DFT results

Calculations on TiO2 in P3121 with r²SCAN yield a bulk modulus of 7 GPa. In experiments on TiO2 (tetragonal), the bulk modulus is 215 GPa (single crystal, adiabatic, ultrasonic).

With r²SCAN, we obtain for Sc8CoAl3 in P63mc a bulk modulus of 72 GPa.

With r2SCAN+U, we obtain for Mn₂O₃ in No. 15 a bulk modulus of 160 GPa. When Mn2O3 (Ia-3) is measured, the bulk modulus is 169.1 GPa (powder, synchrotron X-ray diffraction in a diamond anvil cell).

Calculations on Y₄Ru₃Pd in No. 123 with r²SCAN yield a bulk modulus of 114 GPa.

With GGA-PBEsol, we obtain for AgCd2InSe4 in I-42m a bulk modulus of 53 GPa.

Calculations on RbMo₆Se₇ in No. 148 with r²SCAN yield a bulk modulus of 34 GPa.

Calculations on Zr₂NbAu in No. 123 with r²SCAN yield a bulk modulus of 133 GPa.

Calculations on Mo₄N₃ in No. 194 with r²SCAN yield a bulk modulus of 350 GPa.